a learned potential, on a structure that the potential relaxed and DFT didn't run on tetragonal BaIn3P in No. 129 finished: MLIP-relaxed volume (no DFT relaxation) = 29.34 Å³ per atom, energy of formation ΔEf from a machine-learned interatomic potential at the geometry optimized with that potential rather than DFT = -0.419 eV per atom, ΔE_MLIP vs. competing phases (MLIP-relaxed, not DFT-relaxed) = 163 meV atom⁻¹
r²SCAN run on orthorhombic LiMnCrO4 in No. 74 finished: maximum on-site magnetic moment = 2.54 μB, magnetisation μ0M = 0.00 T, energy of the lowest non-ferromagnetic order relative to the ferromagnetic state = -23 meV per magnetic atom
r²SCAN+rVV10 run on cubic LiAgTe in No. 216 finished: rigidity modulus = 15.4 GPa, Young's modulus = 41.3 GPa
PET-MAD, on structures that it relaxed and DFT didn't run on LiCo2Ge in Fm-3m, (110) surface (remark: on (110), nearest to Co) finished: activation energy for dissociative chemisorption of NH3(g) (ML potential energies and geometries) = 0.24 eV, ΔE‡(NH3* dissociation, MLIP//MLIP) = 0.79 eV, MLIP transition-state energy for NH3 dissociation on MLIP-relaxed structures = 0.24 eV, dissociative adsorption energy of NH3 with fragments on neighboring sites, relaxed and evaluated with a machine-learned potential = -0.38 eV
r²SCAN run on orthorhombic Na2PtP in No. 63 finished: D_calc = 5.62 g cm⁻³, cohesion energy = 3.41 eV per atom, density of states at the Fermi energy = 0.60 per eV per atom
PBEsol run on trigonal Ta3VC2 in No. 156 finished: mean atomic volume = 12.9 Å³ per atom
r²SCAN+rVV10 run on V3TeBr7 in P3m1 finished: D_calc = 4.84 g cm⁻³, E_compound − E_competing phases = 71 meV atom⁻¹, cohesion energy = 3.57 eV per atom
r²SCAN+rVV10 run on monoclinic LiCl3 in No. 12 finished: mean atomic volume = 21.5 Å³ per atom
LDA run on NbAl2Ir in P4/mmm finished: near-Fermi-level density of states (DOS, window half-width ≈ 0.2 eV) = 0.550 states/eV per atom, mean Fermi speed = 4.852 10⁵ m/s
r²SCAN run on trigonal manganese tribromide in No. 162 finished: maximum on-site magnetic moment = 4.42 μB, magnetisation μ0M = 0.09 T, energy of the lowest non-ferromagnetic order relative to the ferromagnetic state = -14 meV per magnetic atom
PBEsol run on rhombohedral RbLaS2 in No. 166 finished: lowest q = 0 optical phonon frequency ν_opt (minus sign if imaginary) = 68.58 cm⁻¹, average lattice thermal conductivity at room temperature = 3.072 W/mK, lattice thermal conductivity κ⊥ (normal to c) at room temperature = 3.665 W/mK, lattice thermal conductivity in the c direction at room temperature = 1.886 W/mK, orientation-averaged phonon thermal conductivity at room temperature for isotopically pure material = 3.089 W/mK
HSE06 run on Li2CeCl6 in P-31m finished: theoretical electronic band gap = 3.21 eV
PBEsol run on full-Heusler HfNi2Sn in Fm-3m finished: near-Fermi-level density of states (DOS, window half-width ≈ 0.2 eV) = 0.523 states/eV per atom, mean Fermi speed = 4.035 10⁵ m/s, G_VRH = 55.27 GPa, Young's modulus (Voigt–Reuss–Hill average) = 149.8 GPa, single-crystal elastic constant C11 = 212.3 GPa, single-crystal elastic constant C12 = 152.4 GPa
rev-vdW-DF2 run on monoclinic Sn2Ge2SSe3 in No. 6 finished: orientationally averaged effective hole mass (harmonic average) = 0.239 mₑ
r²SCAN+rVV10 run on S2O5 in P-1 finished: mean atomic volume = 13.7 Å³ per atom
r²SCAN+U run on CdNiF6 in P312, temperature: 300 finished: 4ph scattering rate Γ_4ph normalised by the total rate for heat-carrying modes at room temperature (BTE with r2SCAN force constants) = 29 %, r2SCAN BTE mean free path Λ50 at 50% thermal conductivity accumulation at room temperature = 10.9 nm
rev-vdW-DF2 run on monoclinic BaBiPo2Te in No. 11 finished: total magnetic moment per atom = 0.00 μ_B/atom
r²SCAN run on trigonal calcium antimonide in No. 164 finished: lowest hole effective mass in any crystal direction = 0.21 mₑ, largest principal effective mass of holes = 1.23 mₑ, hole density-of-states effective mass = 0.65 mₑ, VB1–VB2 splitting at the VBM = 0.87 eV, minimum splitting between the top two valence bands near the VBM = 0.76 eV, energy separation between the VBM and the opposite-spin valence band edge = 0.00 eV
r²SCAN run on monoclinic Hg3V2O8 in No. 14 finished: total magnetic moment per atom = 0.00 μ_B/atom
PBEsol run on C49 titanium disilicide in No. 63, (0 0 1) surface, film 8.9 angstroms in thickness finished: electron work function = 4.55 eV; vs experimental value: TiSi2 (Fddd): work function 4 eV
PET-OMat-S (machine-learned potential) run on cubic niobium monoselenide in No. 221 finished: mean atomic volume = 21.7 Å³ per atom
HSE06 run on TiSnO4 in P2/c finished: theoretical electronic band gap = 4.36 eV
PBEsol run on cubic cuprous oxide in No. 224, -1.5% (001) biaxial strain (remark: without LO-TO splitting) finished: highest Γ-point phonon frequency = 669 cm⁻¹; vs experimental value: unstrained Cu2O (cuprite, Pn-3m): highest zone-centre phonon 605 cm⁻¹ (single crystal, infrared reflectance with Kramers-Kronig transformation)
r²SCAN run on hexagonal NaNbSe2 in No. 187 finished: D_calc = 5.53 g cm⁻³, cohesion energy = 4.32 eV per atom